First-principles data

According to DFT (r2SCAN), half-Heusler TiCoSb (F-43m) (remark: signs depend on the cell's orientation) has a piezoelectric constant e$_{14}$ of -1.36 C/m2.
At the hybrid DFT (HSE06) level, cubanite (CuFe$_{2}$S$_{3}$) shows a calculated band gap of 1.77 eV.
According to r2SCAN+rVV10, Ba6AuSe2I3 (C2/m) has a g(E$_{F}$) of 0.33 per eV per atom.
According to r2SCAN+rVV10, P63/mmc SrAgP(0001) on R-3m RbTbSe2(0001) has an interface separation energy of 1.49 J/m2, a minimum distance across the interface d$_{min}$ of 3.29 angstrom and an interfacial dipole shift of 2.88 eV.
According to DFT (r2SCAN), rock-salt strontium monoxide (-0.8% uniaxial strain along [111]) has a lowest ω$_{opt}$(Γ) (< 0 if imaginary) of 215.7 1/cm, a relative permittivity ε$_{r}$ (electronic contribution, averaged over directions) of 3.519, a mean long-wavelength refractive index of 1.876 and an optical anisotropy Δn (n$_{e}$ − n$_{o}$) of -0.004. Experimentally, unstrained SrO (Fm-3m) has an electronic permittivity of 3.31 (square of refractive index, labelled sodium D line) and a refractive index of 1.8695 (at 600 nm).
At the hybrid DFT (HSE06) level, rhombohedral Bi$_{2}$NiGeO$_{6}$ (#146) shows a calculated minimum direct band gap of 4.22 eV and a calculated band gap in the presence of spin-orbit coupling of 3.73 eV.
At the r2SCAN+rVV10 level, orthorhombic Hg$_{3}$SeS$_{2}$ (#36) shows an average Bader charge of Hg of 0.54 e, an average Bader charge of Se of -0.45 e and an average Bader charge of S of -0.59 e.
According to r2SCAN+U, triclinic lithium iron phosphate hydroxide (#2) has a modulus of elasticity in shear of 62.2 GPa, a modulus of elasticity in tension of 153 GPa, a Poisson's ratio (μ) of 0.23, a mass density of 3.31 g/cm³, a bulk modulus under hydrostatic loading of 93.4 GPa and a universal anisotropy index (5G_V/G$_{R}$ + K$_{V}$/K$_{R}$ − 6) of 0.28. Experimentally, it has a density of 3.29 g/cm³ (tavorite, natural mineral, minor Mn).
At the DFT (r2SCAN) level, orthorhombic Nb$_{2}$Ni (#69) (on the lattice of Nb2Pd) shows a mean nearest-neighbour distance of 2.695 angstrom and a mean distance between the nickel site and the 12 closest atoms of 2.813 angstrom.
According to DFT (r2SCAN), the (0001) facet of rhombohedral SrYMgZr$_{2}$N$_{5}$ (#160) (remark: may be polar) has a surface energy γ of 1.68 J/m2.
At the DFT (r2SCAN) level, monoclinic Y$_{3}$Pd$_{7}$ (#12) shows an elastic stiffness C44 of 54.3 GPa, an elastic stiffness C55 of 37.9 GPa, an elastic stiffness C66 of 60.5 GPa, an elastic stiffness C15 of 12.0 GPa, an elastic stiffness C25 of 12.2 GPa and an elastic stiffness C35 of -12.3 GPa.
According to DFT (r2SCAN), ZrTi2Al4 (I4/mmm) has a distance between nearest aluminum atoms of 2.61 angstrom, a distance between nearest titanium atoms of 2.68 angstrom and a nearest-neighbour Zr–Al distance of 2.89 angstrom.